Computed values

Task: estimate the GGA-PBEsol result for B2 MgAu (space group Pm-3m).
Answer: atomic volume 17.2 Å³/atom
In experiments on MgAu (Pm-3m), the volume is 17.31 Å³/atom (diffraction).

Q: What does AM05 give for fcc Ag (+1.5% [110]/[001] shear strain)?
A: The average band velocity magnitude at EF is 14.45 10⁵ m/s, the unscreened plasma energy averaged over polarisation directions is 9.296 eV, the ρ × λ (directional average) is 8.407 10⁻¹⁶ Ω m² and the shear stress is 0.678 GPa.
When unstrained Ag (Fm-3m) is measured, the plasma energy is 8.88 eV (Drude fit to reflectance).

Q: What does r2SCAN+rVV10 give for SrFe2P2 (space group I4/mmm)?
A: The highest magnetic moment on any atom is 2.37 μB, the μ_0M_s is 0.00 T, the modulus of the electron spin polarization P(EF) is 0.0 % and the energy by which FM order is favored over the best competing order is -147 meV per magnetic atom.

Q: What does r2SCAN+rVV10 give for LaC3OI (space group P-3m1)?
A: The atomic volume is 18.7 Å³/atom.

Q: What does r²SCAN give for ZrTi2O6 (space group P42/mnm)?
A: The net magnetic moment μ is 0.00 μ_B/atom.

Q: What does GGA-PBEsol give for ordered AlP0.5As0.5 (space group P-4m2) (ε_biax = +3% in the (001) plane)?
A: The transverse elastic wave velocity in the polycrystal is 3.737 km s⁻¹ and the elastic Debye temperature θD is 439.6 K.

Q: What does r2SCAN+rVV10 give for Ag3TeI (space group Pmmn)?
A: The mass density is 7.77 g/cm3 and the cohesive energy is 2.78 eV/atom.

Task: estimate the r²SCAN result for CdBaO2 (space group Cmc21).
Answer: net magnetic moment μ 0.00 μ_B/atom